DFT results

Pr2InGe2 in P4/mbm by r2SCAN => resistivity at 300 K (a) 71 μΩ cm, resistivity at 300 K (c) 34 μΩ cm
Ruddlesden-Popper Ba2ZrO4 in I4/mmm by r2SCAN => electron Frohlich coupling 2.77, electron polaron binding 174 meV, hole Frohlich coupling 4.58, hole polaron binding 293 meV, mean longitudinal polar phonon 60 meV
KNaZn2P2 in P4mm by HSE06 (remark: without LO-TO splitting) => top optical phonon 294 cm-1
CaPtN in P4_2/mmc by PBEsol => energy of formation -0.78 eV/atom
C2H6Cd in P2_1/c by r²SCAN+D3(BJ) => lattice constant a 3.823 Å, lattice constant b 7.099 Å, lattice constant c 7.549 Å, density 2.590 g/cm³, mean distance to the nearest neighbour 1.207 Å, β of the conventional cell 116.9 °; vs observed: a = 7.483 Å (single crystal, 150 K, single-crystal X-ray diffraction, on the paper's own axes)
chalcopyrite CuBS2, Se substitutional on S (Se_S), site fraction 1/16 by r²SCAN+D4 (remark: doubtful: it includes the strain energy of another functional's geometry) => substitution energy 0.76 eV
Rb3PS4 in Pnma by r²SCAN+rVV10 => bulk over shear modulus 2.20, longitudinal sound speed 3.38 km/s, transverse sound speed 1.80 km/s, mean sound speed 2.01 km/s, Debye temperature 194 K, minimum lattice thermal conductivity 0.41 W/(m K)
RbNiInBr6 in P312 by r²SCAN+U+rVV10 => energy above hull 39 meV/atom, density 4.09 g/cm³
YNi2Sb2 in P4/nmm by r2SCAN => states at Fermi level with spin-orbit coupling 0.39 per eV per atom
Be2Zn4Se4STe in P1 by r2SCAN => lowest optical phonon at the zone centre (negative if imaginary) 65.76 cm⁻¹, mean electronic relative permittivity 6.221, long-wavelength refractive index (mean over directions) 2.494
Ti3Rh3Ni2B in P-62m by PBEsol => energy of formation -0.74 eV/atom
FePt8Cu2 in C2/m by r2SCAN => states at the Fermi level 0.78 per eV per atom
Zr5S2 in C2/c, (510) slab by r²SCAN+rVV10 => surface energy 1.64 J/m2
Dy2Co3Si5 in C2/c by r2SCAN => net moment without 4f moments 0.00 μB per formula unit
KYGeS4 in P21 by r2SCAN => r2SCAN gap without the coupling 2.82 eV; vs observed: band gap = 3.15 eV
Ba2Hf3O8 in C2/m by GW (G0W0@r²SCAN) => computed least direct gap 6.46 eV, quasiparticle weight at valence top 0.77, quasiparticle weight at conduction bottom 0.84, computed band gap with spin-orbit coupling 6.34 eV, computed least direct gap with spin-orbit coupling 6.44 eV